Simulation summary

Formula & Space group & measured & Theory & Result \\
\hline
Na2GaCrF8 & Cmmm & - & DFT-HSE06 & sizes of the largest moments within atomic spheres (Cr) 2.39 μB \\
TlCoGaO4 & Imma & - & DFT-HSE06 & sizes of the largest moments within atomic spheres (Co) 2.65 μB \\
Tl6VBr8 & Fm-3m & - & DFT-HSE06 & sizes of the largest moments within atomic spheres (V) 2.63 μB \\
NaLiMoBr6 & P-31c & - & DFT-HSE06 & sizes of the largest moments within atomic spheres (Mo) 1.54 μB \\
Mg2MnO3 & P-3m1 & - & DFT-HSE06 & sizes of the largest moments within atomic spheres (Mn) 4.24 μB \\
Sr4FeRh2O9 & P321 & - & DFT-HSE06 & sizes of the largest moments within atomic spheres (Fe) 3.99 μB; sizes of the largest moments within atomic spheres (Rh) 0.39 μB; sizes of the largest moments within atomic spheres (O) 0.15 μB \\
V2OF5 & P1 & - & DFT-HSE06 & sizes of the largest moments within atomic spheres (V) 1.48 μB; sizes of the largest moments within atomic spheres (O) 0.17 μB \\
CaNi2AsN & Cmcm & - & DFT-HSE06 & sizes of the largest moments within atomic spheres (Ni) 0.76 μB; sizes of the largest moments within atomic spheres (N) 0.45 μB \\
TlMoH2Br8 & P-1 & - & DFT-HSE06 & sizes of the largest moments within atomic spheres (Mo) 1.34 μB; sizes of the largest moments within atomic spheres (Tl) 0.19 μB; sizes of the largest moments within atomic spheres (Br) 0.10 μB \\
Ca2PtRhO6 & C2/m & - & DFT-HSE06 & sizes of the largest moments within atomic spheres (Rh) 0.54 μB; sizes of the largest moments within atomic spheres (O) 0.12 μB \\
AgMg2GeSe4 & I-42m & - & DFT-HSE06 & sizes of the largest moments within atomic spheres (Ge) 0.15 μB; sizes of the largest moments within atomic spheres (Se) 0.11 μB \\
SrCuCr2O8 & P-1 & - & DFT-HSE06 & sizes of the largest moments within atomic spheres (Cu) 0.76 μB \\
MnTiO3 & P-1 & MnTiO3 (R-3): ordered moment 4.529 μB (for Mn, 5 K, neutron powder diffraction) & DFT-HSE06 & sizes of the largest moments within atomic spheres (Mn) 4.12 μB \\
LaAg2ZnF8 & P-1 & - & DFT-HSE06 & sizes of the largest moments within atomic spheres (Ag) 0.33 μB \\
Na2HgAuBr6 & P1 & - & DFT-HSE06 & sizes of the largest moments within atomic spheres (Au) 0.39 μB; sizes of the largest moments within atomic spheres (Br) 0.11 μB \\
AcMoO4 & I41/a & - & DFT-HSE06 & sizes of the largest moments within atomic spheres (Mo) 0.45 μB \\
MgCoMn3O8 & R-3m & - & DFT-HSE06 & sizes of the largest moments within atomic spheres (Mn) 2.70 μB; sizes of the largest moments within atomic spheres (Co) 2.64 μB \\
Li2CeVO4 & I-4m2 & - & DFT-HSE06 & sizes of the largest moments within atomic spheres (V) 2.08 μB \\
KMnBr3 & Pnma & - & DFT-HSE06 & sizes of the largest moments within atomic spheres (Mn) 4.52 μB \\
NiVO4 & Cm & - & DFT-HSE06 & sizes of the largest moments within atomic spheres (Ni) 1.04 μB \\
NaIn2CrF6 & Fm-3m & - & DFT-HSE06 & sizes of the largest moments within atomic spheres (Cr) 2.44 μB \\
Ra2CrNbO6 & Fm-3m & - & DFT-HSE06 & sizes of the largest moments within atomic spheres (Cr) 2.51 μB \\
RaFeO2Br & Cmcm & - & DFT-HSE06 & sizes of the largest moments within atomic spheres (Fe) 3.90 μB; sizes of the largest moments within atomic spheres (O) 0.30 μB \\
CuMg3O4 & Pm-3m & - & DFT-HSE06 & sizes of the largest moments within atomic spheres (Cu) 0.75 μB \\
Tl2VBr4Cl2 & C2/m & - & DFT-HSE06 & sizes of the largest moments within atomic spheres (V) 0.96 μB \\
Ce3WO6Cl3 & P63/m & - & DFT-HSE06 & sizes of the largest moments within atomic spheres (Ce) 0.94 μB \\
Cu5F8 & C2/m & - & DFT-HSE06 & sizes of the largest moments within atomic spheres (Cu) 0.79 μB \\
CoCr3(PO4)6 & P1 & - & DFT-HSE06 & sizes of the largest moments within atomic spheres (Co) 3.04 μB; sizes of the largest moments within atomic spheres (Cr) 1.68 μB; sizes of the largest moments within atomic spheres (O) 0.22 μB \\
MnPtHfO6 & P42nm & - & DFT-HSE06 & sizes of the largest moments within atomic spheres (Mn) 2.65 μB \\
ordered CeBr2.5Cl0.5 & Pm & - & DFT-HSE06 & sizes of the largest moments within atomic spheres (Ce) 0.99 μB \\
ScZrV2O6 & P1 & - & DFT-HSE06 & sizes of the largest moments within atomic spheres (V) 2.12 μB \\
NaCoPaO4 & Imma & - & DFT-HSE06 & sizes of the largest moments within atomic spheres (Co) 2.64 μB \\